SiP2 (Pa-3, Z = 4, diffraction) | measured | unit-cell volume 184.3 Å³, or 15.36 Å³ per atom
PbS (rock salt, Fm-3m, 8 atoms per cell, 300 K) | measured | unit-cell volume 209.1 Å³, or 26.13 Å³ per atom